First ionization energy
- Ho: 581 kJ/mol
- Er: 589 kJ/mol